DFT results

Experiment gives VN (Fm-3m) a = 4.134 Å (NaCl type, stoichiometric composition, X-ray diffraction). rock-salt VN was studied in r²SCAN, where its lattice parameter a equals 4.161 angstrom.
Within r2SCAN+rVV10, Sn₃S₂Se₂Te₂ (space group P3m1) is found to have a lattice parameter a of 3.856 angstrom, a lattice parameter c of 19.03 angstrom, a density of 5.650 g/cm³ and a mean nearest-neighbour distance of 2.724 angstrom.
Within HSE06, Te substituting for Br in a sheet of YFBr₂ (1 out of 18) is found to have a lattice parameter a of 4.138 angstrom, a unit-cell parameter b of 4.318 angstrom, a thickness between the outermost atoms of 4.264 angstrom, a mean dopant-site bond length (CN = 2) of 3.104 angstrom and a relative change in area per atom of 0.335 %.
Measurements on Bi2Ga4O9 (Pbam) find a = 7.93, b = 8.31, c = 5.92 Å (diffraction, on the paper's own axes). Within r2SCANh, mullite-type Bi₂Ga₄O₉ is found to have a lattice parameter a of 7.955 angstrom, a unit-cell parameter b of 8.285 angstrom and a lattice parameter c of 5.886 angstrom.
In experiments on RbSc(SeO3)2 (P63mc), a = 5.593, c = 12.233 Å (298 K, diffraction). Within vdW-DF2, RbSc(SeO₃)₂ (space group P6₃mc) is found to have a lattice parameter a of 5.760 angstrom and a lattice parameter c of 12.260 angstrom.
Within r²SCAN, BeZnTe₂ (space group P4̄m2) (+0.75% axial strain in the [001] direction) is found to have a lattice parameter a of 4.142 angstrom, a lattice parameter c of 5.971 angstrom, a density of 5.343 g/cm³, a mean nearest-neighbour distance of 2.520 angstrom, a distance from tellurium to the closest atom in its first coordination shell of 2.484 angstrom and a maximum distance from Te to its first-shell neighbors of 2.625 angstrom.
Within r²SCAN, Si substituting for Ge in VCo₆Ge (space group P4/mmm) (1 out of 4) (remark: doubtful) is found to have a lattice parameter a of 3.537 angstrom, a lattice parameter c of 7.219 angstrom, a mean dopant-site bond length (CN = 12) of 2.505 angstrom and a relative change in volume per atom of -0.885 %.
Within r²SCAN, Ba₂SiGeTe₆ (space group P1) is found to have a lattice parameter a of 5.772 angstrom, a unit-cell parameter b of 8.147 angstrom, a lattice parameter c of 8.294 angstrom, a density of 4.973 g/cm³ and a mean nearest-neighbour distance of 2.736 angstrom.
In experiments on TiB2 (P6/mmm), a = 3.026, c = 3.213 Å (AlB2 type (C32), X-ray diffraction). Within optB88-vdW, AlB2-type TiB2 (space group P6/mmm) is found to have a lattice parameter a of 3.028 angstrom and a lattice parameter c of 3.239 angstrom.
Within r²SCAN, Mg2ZnO3 (space group Immm) (at 4 GPa) is found to have a lattice parameter a of 2.968 angstrom, a unit-cell parameter b of 4.190 angstrom, a lattice parameter c of 8.894 angstrom, a density of 4.863 g/cm³, a mean nearest-neighbour distance of 2.080 angstrom and a distance from zinc to the closest atom in its first coordination shell of 2.095 angstrom.
In the lab, Sb2S3 (Pnma) shows a = 11.282, b = 3.83, c = 11.225 Å (diffraction, on the paper's own axes). In the lab, unstrained Sb2S3 (stibnite, Pnma) shows a density of 4.63 g/cm³ (calculated from X-ray cell). stibnite Sb₂S₃ (biaxial ε∥ = +3%, (001) plane) was studied in r2SCAN+D3(BJ), where its lattice parameter a equals 11.80 angstrom, its unit-cell parameter b equals 3.952 angstrom, its lattice parameter c equals 10.94 angstrom, its density equals 4.422 g/cm³, its mean nearest-neighbour distance equals 2.510 angstrom and its distance from antimony to the closest atom in its first coordination shell equals 2.461 angstrom.
Within r²SCAN, RbZn₄P₃ (space group R3̄m) is found to have a lattice parameter a of 4.022 angstrom, a lattice parameter c of 35.27 angstrom, a density of 4.436 g/cm³ and a mean nearest-neighbour distance of 2.508 angstrom.
In experiments on TiBr4 (Pa-3), a = 11.3 Å (cubic, X-ray diffraction). Within r2SCANh, TiBr₄ (space group Pa3̄) is found to have a lattice parameter a of 11.488 angstrom.
Within HSEsol, PrPt (space group Pnma) is found to have a lattice parameter a of 7.287 angstrom, a unit-cell parameter b of 4.615 angstrom and a lattice parameter c of 5.687 angstrom.
Sn₃Pb₃S₂Te₄ (space group Pm) was studied in HSE06, where its lattice parameter a equals 7.668 angstrom, its unit-cell parameter b equals 4.414 angstrom, its lattice parameter c equals 11.05 angstrom, its density equals 6.889 g/cm³, its mean nearest-neighbour distance equals 2.907 angstrom and its lattice angle β of the conventional cell equals 90.40 °.
Within r²SCAN, MgMo₂O₄ (space group Fd3̄m) (pressurized to 12 GPa) is found to have a lattice parameter a of 8.382 angstrom, a density of 6.321 g/cm³, a mean nearest-neighbour distance of 1.903 angstrom, a distance from molybdenum to the closest atom in its first coordination shell of 2.087 angstrom, a maximum distance from Mo to its first-shell neighbors of 2.087 angstrom and a relative volume change of -4.878 %.
Experimentally, KAg2PS4 (I-42m) has a = 6.647, c = 8.169 Å (diffraction). KAg₂PS₄ (space group I4̄2m) was studied in r²SCAN, where its lattice parameter a equals 6.632 angstrom and its lattice parameter c equals 8.247 angstrom.
When HgCr2Se4 (Fd-3m) is measured, a = 10.737 Å (cubic spinel, 300 K, X-ray diffraction). Within vdW-DF3-opt2, HgCr₂Se₄ (space group Fd3̄m) is found to have a lattice parameter a of 10.796 angstrom.
BaPt₄Al₄ (space group I4/m) was studied in r²SCAN, where its lattice parameter a equals 8.794 angstrom, its lattice parameter c equals 4.599 angstrom, its density equals 9.577 g/cm³, its mean nearest-neighbour distance equals 2.566 angstrom and its shortest nearest-neighbor distance equals 2.476 angstrom.
Within r²SCAN, Zr6MoWN12 (space group Cm) (+1% uniaxial strain along [010]) is found to have a lattice parameter a of 10.90 angstrom, a unit-cell parameter b of 8.675 angstrom, a lattice parameter c of 5.311 angstrom, a density of 6.584 g/cm³, a mean nearest-neighbour distance of 1.985 angstrom and a distance from molybdenum to the closest atom in its first coordination shell of 1.832 angstrom.
CaYSe₂ (space group R3̄m) was studied in r²SCAN, where its lattice parameter a equals 4.101 angstrom, its lattice parameter c equals 20.42 angstrom, its density equals 4.806 g/cm³, its mean nearest-neighbour distance equals 2.907 angstrom, its distance from selenium to the closest atom in its first coordination shell equals 2.899 angstrom and its maximum distance from Se to its first-shell neighbors equals 2.933 angstrom.
Experimentally, unstrained Ba2ZrO4 (I4/mmm) has a = 4.205, c = 13.587 Å (diffraction). Within HSE06, K2NiF4-type Ba₂ZrO₄ (+3% axial strain in the [001] direction) is found to have a lattice parameter a of 4.158 angstrom, a lattice parameter c of 13.82 angstrom, a density of 5.973 g/cm³, a mean nearest-neighbour distance of 2.284 angstrom, a distance from oxygen to the closest atom in its first coordination shell of 2.079 angstrom and a maximum distance from O to its first-shell neighbors of 2.139 angstrom.